Simulation summary

Within HSE06 hybrid DFT, Cs3Bi2UTe6 in C2/m is found to have a calculated direct band gap of 1.50 eV.

the Ga₀.₃₇₅Al₀.₆₂₅Sb/InAs interface on InAs₀.₈₇₅P₀.₁₂₅(001) was studied in HSE06 with spin–orbit coupling, where its conduction band offset (InAs relative to Ga0.375Al0.625Sb) equals -1.341 eV, its valence band offset (Ga0.375Al0.625Sb relative to InAs) equals 0.404 eV, its calculated Eg(Al₀.₆₂₅Ga₀.₃₇₅Sb) equals 1.240 eV and its calculated Eg(InAs) equals 0.303 eV.

Within r2SCAN meta-GGA, Mg3Sn7 in C2/m is found to have a calculated bandgap of 0.00 eV.

Within r2SCAN meta-GGA, the (10-1) surface plane of Ni₄Ge₃Si in Pm (top layer Ge, then Si) is found to have an E_vac − EF of 5.02 eV.

W₃CrB₄ in Amm2 was studied in r2SCAN meta-GGA, where its DOS at the Fermi level (SOC included) equals 0.40 per eV per atom and its binding energy per atom relative to free atoms (SOC included) equals 6.76 eV per atom.

Within r2SCAN meta-GGA, Pt2NiGe in Fmmm is found to have an ε′(633 nm) of 0.22 and an ε″(633 nm) of 31.

Within r2SCAN+rVV10, B₃N₃H₃F₃ in R-3c is found to have a conduction-band density-of-states effective mass of 0.59 m_e, an effective density of states at the conduction band edge at room temperature of 1.1e+19 cm⁻³, an energy separation between the two lowest conduction bands of 0.97 eV, an effective mass of a hole (m*h) of 3.7 m_e, a hole density-of-states effective mass of 15 m_e and an effective DOS Nv (T = 300 K) of 1.5e+21 cm⁻³.

Cs3Pd2Br7 in I4/mmm was studied in r2SCAN+rVV10, where its convex hull distance ΔE_hull equals 2 meV/atom, its atomization energy per atom equals 3.07 eV per atom and its crystallographic density Dx equals 5.04 g/cm³.

Within MACE-MPA-0 (machine-learned potential), a neutral As antisite on the Sb site (AsSb) (site 2 of 3) in InGa₅AsSb₅ in P2 (24-atom cell, from the pure elements) is found to have a defect formation enthalpy ΔHf of -0.15 eV.

Within r2SCAN meta-GGA, CaY₂InN in P4/mmm is found to have a shear modulus G of 65.8 GPa, a Young's modulus of 155 GPa, a Poisson ratio of 0.18, a crystallographic density Dx of 5.10 g/cm³, a modulus of hydrostatic compression of 79.8 GPa and a Ranganathan–Ostoja-Starzewski anisotropy index of 0.06.

Within r2SCAN+rVV10, BiSb₂ in P-3m1 is found to have an E_form of 0.00 eV per atom.

Sr₂Pb₂Cu₃CmO₈ in P2/m was studied in r2SCAN meta-GGA, where its cell volume per atom equals 14.6 Å³/atom.

Within SevenNet-0 (machine-learned potential), CdGe₂O₅ in C2/c is found to have a lowest zone-center optical phonon frequency (negative if imaginary) of 50.88 cm^-1.

Within r2SCAN meta-GGA, Ca₂AlTiSi₂O₉F in P1 is found to have a shear modulus G of 74.9 GPa, a Young's modulus of 189 GPa, a Poisson ratio of 0.26, a crystallographic density Dx of 3.47 g/cm³, a modulus of hydrostatic compression of 127 GPa and a Ranganathan–Ostoja-Starzewski anisotropy index of 1.1.

U2ZrS5 in Pnma (at 300 K) was studied in r2SCAN meta-GGA, where its phonon frequency below which 50% of the heat is carried for a grain size of 100 nm equals 45 cm^-1 and its phonon frequency below which 90% of the heat is carried for a grain size of 100 nm equals 119 cm^-1.

10H-silicon carbide in P3m1 (-0.5% uniaxial strain along [0001]) was studied in r2SCAN meta-GGA, where its cell volume per atom equals 10.3 Å³/atom. Experimentally, unstrained SiC (P3m1) has a volume of 10.34 Å³/atom (diffraction).

crystalline Os₃Ti on top of a-HfO₂, interfacial oxygen 4.5 nm⁻² was studied in r2SCAN meta-GGA (remark: a learned potential made the glass), where its separated-electrode WF equals 4.949 eV and its unrelaxed work of adhesion equals 3.015 J/m².

Within GGA-PBEsol, a H-for-O substitution (HO) (4-fold site) in fergusonite gadolinium niobate (3.12% H) is found to have a total magnetic moment per cell of 55 μ_B and a largest on-site spin moment of 6.867 μ_B.

Within r2SCAN meta-GGA, Laves phase Ti₂Ni₃Si is found to have a shear modulus G of 108 GPa and a Young's modulus of 275 GPa.

Within r2SCAN with spin–orbit coupling, SrCa₃Si₂ in Pmc2₁ (remark: The undoped crystal's own electrons and holes change the coefficient by 10 μV/K or more up to 10¹⁸ per cm³ at 600 K and up to 10¹⁹ at 900 K, and the second set's often at heavier doping and lower temperature too. Those values, of which some even have their sign reversed, hang on the gap, and on giving electrons and holes the same relaxation time. r2SCAN usually makes a gap too narrow. HSE06 gives these bands a gap of 0.81 eV) is found to have a Seebeck coefficient α at 600 K without doping of -303 uV/K and a Seebeck coefficient α at 900 K without doping of -254 uV/K.

Within Boltzmann equation in r2SCAN+rVV10, MgCdSe₂ in P-4m2 is found to have a r2SCAN Boltzmann-transport lattice thermal conductivity anisotropy (highest/lowest direction) at room temperature of 1.20, a minimum principal component of κph(300 K) from the BTE at the r²SCAN level of 6.00 W m⁻¹ K⁻¹, an average frequency-normalised phonon broadening at room temperature from r2SCAN including dispersion interactions of 1.2 % and a directionally averaged lattice thermal conductivity κL at room temperature from the r2SCAN phonon BTE of 6.81 W m⁻¹ K⁻¹.

Within HSE06+D3(BJ), Ca₂MnO₃Br in P4/nmm (remark: not the ground state) is found to have a magnetic moment per atom of 0.57 Bohr magnetons per atom.

PtAu₄ in Cmmm was studied in r2SCAN meta-GGA, where its closest Au–Au contact distance equals 2.75 Å and its closest Pt–Pt contact distance equals 2.82 Å.

La₃CuSe₆ in P2₁/m was studied in r2SCAN+rVV10, where its occupied Se 4p band center relative to the valence band maximum equals -2.46 eV.

Within r2SCAN meta-GGA, the (111) surface plane of Sr₃Bi₅ in Fdd2 is found to have a surface energy per unit area of 0.41 J/m².

Sc6Ru5Zn in Immm was studied in r2SCAN meta-GGA, where its unscreened intraband plasma energy equals 4.81 eV, its lowest unscreened intraband plasma energy over electric-field directions equals 4.72 eV, its lowest volume plasmon energy Ep equals 11.55 eV, its solar absorptance αs (opaque) equals 42 %, its daylight transmission at 10 nm thickness equals 33 % and its width of the photon-energy range with hyperbolic dispersion equals 0.00 eV.

Within r2SCAN+rVV10 with HSE06 band edges, a Sn monovacancy (VSn) in Ag₂CdSnS₄ in I-42m (in the growth that favours it most) (remark: further charges may be stable) is found to have a formation energy for EF in the middle of the band gap of 2.79 eV.

Within r2SCAN meta-GGA, Mg₂IrP in Amm2 is found to have a L* of 76, a CIELAB a* (+ red, − green) of 4, a CIELAB b* of 0.00 and a C* value in CIELAB color space of 4.

ThCu₂P₂(0001) on a SnSe₂(0001) substrate was studied in r2SCAN+rVV10, where its work of separation equals 0.978 J/m², its closest atomic contact across the interface equals 2.44 Å and its potential step due to the interface dipole equals -0.964 eV.

InGaAl2P4 in Cm was studied in MS1, where its calculated bandgap equals 2.00 eV.

NaAgIn₂Se₄ in R-3m was studied in r2SCAN meta-GGA, where its cell volume per atom equals 23.3 Å³/atom.

Within LC-ωPBE, ScInS₂ in P6₃/mmc is found to have a calculated direct gap Eg,dir of 6.183 eV.